Simulation summary

| Compound | Symmetry | Case | Theory | Remark | Result | measured |
|---|---|---|---|---|---|---|
| La3Cu2Sn2 | Immm | (011) surface, ending in Cu over Cu and, on the other side, ending in La over Sn | r2SCAN | - | average surface energy 1.11 J m⁻²; tensile surface stress averaged over both faces and all in-plane directions 0.6 N/m | - |
| cubic EuHg (100) surface | Pm-3m | terminated by a half-occupied layer of Hg, with Eu beneath | r2SCAN | - | surface formation energy 0.88 J m⁻² | - |
| orthorhombic Ta3Mo | Immm | on the lattice of Zr3Mo | HSE03 | - | calculated band-gap energy 0.00 eV | - |
| hexagonal MnPdGe (11-21) surface | P-62m | terminated by 2 Ge, with 2 Mn beneath | r2SCAN | - | workfunction 4.59 eV | - |
| monoclinic Mg4MnO5 | C2/m | - | r2SCAN+U | - | d_NN(Mg–O) 2.08 Å; d_NN(Mn–O) 2.17 Å | - |
| monoclinic KLi2(OH)3 | P21/m | - | r2SCAN+rVV10 | - | slope of E_g versus pressure 154 meV/GPa; calculated band-gap deformation potential dE_g/d ln V -6.00 eV; calculated direct band gap deformation potential ∂E_g,dir/∂ln V -6.00 eV; B 38.9 GPa | - |
| rhombohedral Sn3CuPd2 | R-3c | - | r2SCAN | - | average DOS within approximately ±0.4 eV of the Fermi level 0.423 states/eV per atom | - |
| monoclinic Ga2AlN3 | Cc | neutral Ga vacancy (site 1 of 2), 36-atom cell | r2SCAN | - | cell spin magnetic moment 3 Bohr magnetons; highest spin magnetic moment among all atomic sites 0.572 Bohr magnetons | - |
| Sr2NiRh2 | Cmce | - | r2SCAN | the magnetic order is undecided | total magnetic moment per atom 0.00 μB per atom | - |
| tetragonal Li2Se (lithium selenide) | I4/mmm | - | r2SCAN | - | E_form -1.39 eV per atom | Li2Se (Fm-3m): formation enthalpy -442.3 kJ/mol (calorimetry) |
| tetragonal RbNaS | P4/nmm | Na vacancy | r2SCAN+rVV10 with HSE06 band edges | further charges may be stable | emission FWHM at room temperature for electron capture in charge state 0 0.40 eV | - |
| triclinic Na2Te4O9 (sodium tetratellurite) | P-1 | - | r2SCAN | - | static dielectric constant ε_0 17.7 | - |
| C22H24La2O16 | P-1 | - | r2SCAN+rVV10 | - | slope of E_g versus pressure -171 meV/GPa; calculated band-gap deformation potential dE_g/d ln V 2.68 eV; B 15.6 GPa | - |
| orthorhombic Cd3Zn2TeSe4 | Imm2 | - | r2SCAN+rVV10 | - | lattice contribution to the thermal conductivity along a at room temperature (Boltzmann transport, r2SCAN functional) 3.50 W/(m K); component of the lattice thermal conductivity tensor along b at room temperature (DFT-r2SCAN, BTE) 2.60 W/(m K); c-axis phonon thermal conductivity κ_ph at room temperature (Boltzmann transport equation, r²SCAN meta-GGA) 2.82 W/(m K); cutoff MFP giving half of the total lattice thermal conductivity at room temperature by the BTE with the r2SCAN meta-GGA 87.8 nm; isotope-pure κ_ph at room temperature, averaged over directions (BTE, r2SCAN) 3.01 W/(m K); proportion of heat-carrying phonon scattering due to four-phonon interactions in an r2SCAN BTE calculation at room temperature 19.3 % | - |
| tetragonal MgPaF6 | I4/m | - | r2SCAN | - | calculated minimum direct energy gap 1.82 eV; calculated band gap in the presence of spin-orbit coupling 1.53 eV | - |
| monoclinic Ra4LaIr3O12 | C2/m | - | r2SCAN | - | E_form -2.15 eV per atom | - |
| rhombohedral UOICl | R3m | - | r2SCAN+rVV10 | - | electrostatic potential step across the monolayer 0.09 eV; M_tot (monolayer) 2 μB per formula unit; monolayer thickness excluding van der Waals radii 4.19 Å; single-layer strain on separation from the parent crystal 0.0 %; d_interlayer (bulk) 7.39 Å; closest interlayer contact distance 3.87 Å | - |
| Ca4SiN4 | P21/c | at 300 K | r2SCAN | - | phonon frequency below which 50% of the heat is carried 63 cm^-1; phonon frequency below which 90% of the heat is carried 207 cm^-1 | - |
| HfSe2S | P21/m | (001) surface | r2SCAN | - | surface formation energy 0.05 J m⁻² | - |
| tetragonal AgBGeS4 | I-4 | - | MS0 | - | volume per atom 20.0 Å^3/atom | - |
| monoclinic MnAsSe4 | C2/m | at 300 K | r2SCAN+rVV10 | - | median group velocity of heat-carrying phonons along the direction of highest thermal conductivity 2.1 km s⁻¹; κ-weighted median phonon lifetime for transport along the most conductive direction 16 ps | - |
| hexagonal Hf5Al3N (0001) surface | P63/mcm | terminated by 2 Hf (out of Hf2N), with Hf3Al3 beneath and, on the other side, terminated by N (out of Hf2N), with Hf3Al3 beneath | r2SCAN | - | average surface energy 2.11 J m⁻²; tensile surface stress averaged over both faces and all in-plane directions 0.8 N/m | - |
| cubic ZnO (zinc oxide) | F-43m | - | r2SCAN+rVV10 | - | shear modulus μ 39 GPa; Young's modulus 108 GPa | ZnO (P63mc): Young's modulus 127 GPa (ceramic, 298 K, extrapolated to zero porosity); ZnO (zincite, P63mc): shear modulus 44.2 GPa (polycrystal, 298 K, 99% dense, ultrasonic interferometry) |
| hexagonal ZrNb4O8 | P-6m2 | - | r2SCAN | - | calculated band-gap energy 0.92 eV | - |